Computed values

Q: What does PBE0 give for Ca on Al's site next to a vacancy of Al in wurtzite AlN (space group P63mc) (remark: the host may rearrange around Ca_Al–v_Al(-1); Ca_Al–v_Al can rearrange into a lower defect; v_Al can rearrange into a lower defect)?
A: The pairing energy ((Ca_Al-Va_Al)⁻ formed from Ca_Al⁻ + Va_Al⁰, positive if bound) is 0.43 eV.

Q: What does PET-MAD-S 1.6+D3(BJ) (machine-learned potential) give for C₄H₈N₁₀O₈ (space group P1̄, No. 2) (remark: without LO-TO splitting)?
A: The highest-frequency Γ mode without LO–TO splitting is 3459 1/cm.

Q: What does r2SCAN meta-GGA give for Ge₃MnRh₄Sr₂ (space group P4̄m2, No. 115)?
A: The modulus of rigidity is 47.0 GPa, the Young's modulus is 124 GPa, the Poisson's ratio is 0.32, the crystal density is 7.64 g/cm^3, the bulk modulus is 115 GPa and the A^U is 0.18.

Q: What does r2SCAN meta-GGA give for IrO₁₂RhW₂Y₂ (space group Pc, No. 7)?
A: The net spin moment is 0.00 μ_B/atom.

Q: What does r2SCAN meta-GGA give for Mg3GaSn2 (space group Cmmm)?
A: The Drude plasma frequency is 7.12 eV, the rms electron group velocity at E_F is 11.0 ×10⁵ m/s, the bulk resistivity × electron mean free path is 11.1 ×10⁻¹⁶ Ω m², the smallest intraband plasma frequency is 6.69 eV, the maximum plasma frequency is 7.63 eV and the best-axis ρλ is 9.55 ×10⁻¹⁶ Ω m².

Task: estimate the r2SCAN+rVV10 result for Pm3̄m HoHg(111) on a P6₃/mmc Ti₂AlC(0001) substrate.
Answer: interface separation energy 2.95 J/m2, shortest distance across the interface 2.85 angstrom and contact potential difference Φ(film) − Φ(substrate) -1.02 eV

Q: What does r2SCAN meta-GGA give for CoPRu (space group Pnma, No. 62)?
A: The 3d-projected electron count per Co site in the occupied bands is 7.9, the occupied Co 3d band center relative to the Fermi level is -2.71 eV, the 4d-projected electron count per Ru site in the occupied bands is 7.3, the occupied Ru 4d band center relative to the Fermi level is -3.17 eV, the 3p-projected electron count per P site in the occupied bands is 3.5 and the occupied P 3p band center relative to the Fermi level is -6.21 eV.

Task: estimate the HSE06 hybrid DFT result for Ca₃Ga₃Ge₂O₁₄Sb (space group P321, No. 150).
Answer: crystal density 4.642 g/cm^3, nearest-neighbor distance averaged over all atoms 1.876 angstrom, a 8.196 angstrom, lattice constant c 5.045 angstrom and avg. NN distance at the Ca site (8 neighbors) 2.586 angstrom

Task: estimate the HSEsol+SOC result for AuZn₂Zr (space group Fm3̄m, No. 225).
Answer: D(E) averaged from about 0.2 eV below to about 0.2 eV above E_F 0.405 states/eV per atom and mean magnitude of the group velocity on the Fermi surface 5.617 10⁵ m/s

Q: What does r2SCAN meta-GGA give for GaNiSn (space group F4̄3m, No. 216)?
A: The spectral width of the hyperbolic region is 0.00 eV, the CIELAB chroma is 13, the L* is 80, the CIELAB a* is -8, the b* color value (+ yellow, − blue) is -10 and the plasma energy (minimum over polarisation directions) is 7.33 eV.

Q: What does r2SCAN and PBEsol+U give for MnGa₂Se₄ (manganese gallium selenide) (space group I4̄, No. 82)?
A: The single-crystal elastic constant C16 is 1.7 GPa.

Task: estimate the PET-OMAD-S (machine-learned potential) result for Au2HgSiSeTe3 (space group P1).
Answer: heat of formation 0.01 eV atom⁻¹

Task: estimate the DFT (PBEsol) result for zinc blende magnesium telluride (+1.6% (001) biaxial strain).
Answer: volume 33.7 Å³/atom
Experimentally, unstrained MgTe (P63mc) has a volume of 32.42 Å³/atom (diffraction).

Q: What does r2SCAN meta-GGA give for B₇FeHo₃ (space group Cmcm, No. 63)?
A: The bulk modulus K is 177 GPa.

Task: estimate the r2SCAN meta-GGA result for Co₂InNNi (space group P4/mmm, No. 123).
Answer: spectral reflectance R(λ) at 450 nm 38 %, spectral reflectance R(λ) at 550 nm 43 %, spectral reflectance R(λ) at 633 nm 44 % and spectral reflectance R(λ) at 650 nm 45 %

Q: What does r2SCAN meta-GGA give for AlNiPt₂ (space group P4/mmm, No. 123)?
A: The total DOS at the Fermi energy calculated with SOC is 0.45 per eV per atom and the cohesive energy per atom with spin-orbit coupling (SOC) is 5.30 eV atom⁻¹.

Task: estimate the r2SCAN meta-GGA result for CuTi₂W (space group Fm3̄m, No. 225).
Answer: volume-specific absorption cross-section σ_abs/V of a small sphere in H₂O (400–700 nm) 11 μm²/μm³ and volume-specific absorption cross-section σ_abs/V of a small sphere in H₂O (700–1350 nm) 3.7 μm²/μm³

Q: What does optPBE-vdW give for L12 GaPt₃ (remark: doubtful: it includes the strain energy of another functional's geometry)?
A: The heat of formation is -0.39 eV atom⁻¹.
Experiment gives it a formation enthalpy of -165 kJ/mol, or -0.428 eV/atom (powder, direct synthesis calorimetry at 1373 K).

Task: estimate the AM05 result for AlAs₄B₂In (space group Pmm2, No. 25).
Answer: calculated E_g^dir 0.372 eV

Task: estimate the r2SCAN meta-GGA result for Mn₃P (space group I4̄, No. 82).
Answer: volume 13.1 Å³/atom
In the lab, Mn3P (I-4) shows a volume of 12.13 Å³/atom (diffraction).

Task: estimate the r2SCAN with HSE06 band edges result for a W self-interstitial (Wᵢ) in scheelite calcium tungstate (remark: further charges may be stable).
Answer: donor level (+/0) above E_v 3.90 eV and donor level (+/0) below E_c 1.79 eV

Task: estimate the r2SCAN meta-GGA result for Al₂CPtTi₃ (space group Fd3̄m, No. 227).
Answer: 3d-projected electron count per Ti site in the occupied bands 2.8, occupied Ti 3d band center relative to the Fermi level -1.84 eV, 5d-projected electron count per Pt site in the occupied bands 9.0, occupied Pt 5d band center relative to the Fermi level -4.45 eV, 3p-projected electron count per Al site in the occupied bands 2.5 and occupied Al 3p band center relative to the Fermi level -3.27 eV

Task: estimate the r2SCAN+rVV10 result for InSe₃ (space group P1, No. 1) (absolute temperature 600 K).
Answer: heat-carrier mean free path (median) 10 nm, thermal-conductivity-weighted median phonon group velocity 1.4 km s⁻¹ and median τ of heat-carrying phonons 6.3 ps

Task: estimate the r2SCAN with spin–orbit coupling result for HfNiPtRh (space group Pmmm, No. 47).
Answer: m_orb(Pt) for M ∥ b 0.021 μ_B

Task: estimate the r2SCAN+U+rVV10 result for CuIr₂O₆ (space group C2/m, No. 12).
Answer: heat of formation -0.76 eV atom⁻¹

Task: estimate the HSE06 hybrid DFT result for Ir₄P₄Se₃Te (space group R3, No. 146) (lattice parameters set to Ir₄As₄TeSe₃ values).
Answer: calculated bandgap energy 2.08 eV

Task: estimate the r2SCAN+rVV10 with HSE06 band edges result for P3̄m1 PtS₂(0001) deposited on Fm3̄m HfO₂(111), lattice match 2.
Answer: valence-band edge of the film above that of the substrate 1.99 eV and conduction-band edge of the film above that of the substrate -2.24 eV

Task: estimate the r2SCAN meta-GGA result for Ca₁₁InP₉ (space group Iba2, No. 45).
Answer: energy above the convex hull 0.0 meV atom⁻¹, cohesive energy (E_coh) 3.95 eV atom⁻¹ and crystal density 2.84 g/cm^3

Task: estimate the r2SCAN meta-GGA result for As₂GeNi₇Sn₂ (space group I4/mmm, No. 139).
Answer: avg. Bader vol. (Ni) 12.3 Å³, avg. Bader vol. (Sn) 20.9 Å³, avg. Bader vol. (Ge) 12.6 Å³ and avg. Bader vol. (As) 20.3 Å³

Task: estimate the rMS-RPBEl result for a 2D sheet of ordered PtS₀.₅Se₁.₅ (space group P2₁/m, No. 11) (1 layer thick).
Answer: surface ionization energy 5.71 eV

Task: estimate the r2SCAN meta-GGA result for CeRhSi (space group Pnma, No. 62).
Answer: c-axis hole mass m_h,c 2.7 mₑ, hole eff. mass (b direction) 3.6 mₑ and hole eff. mass (a direction) 3.9 mₑ

Task: estimate the r2SCAN meta-GGA result for AgCuIrMg₃Y₃ (space group P6̄, No. 174).
Answer: unscreened Drude plasma energy 3.28 eV, smallest eigenvalue of the unscreened plasma frequency tensor 2.62 eV, lowest bulk plasmon energy 12.19 eV, plasmonic FOM (−Re ε/Im ε) at 633 nm 0.48, α_s (opaque sample) 36 % and visible light transmission (VLT) through a 10 nm film 32 %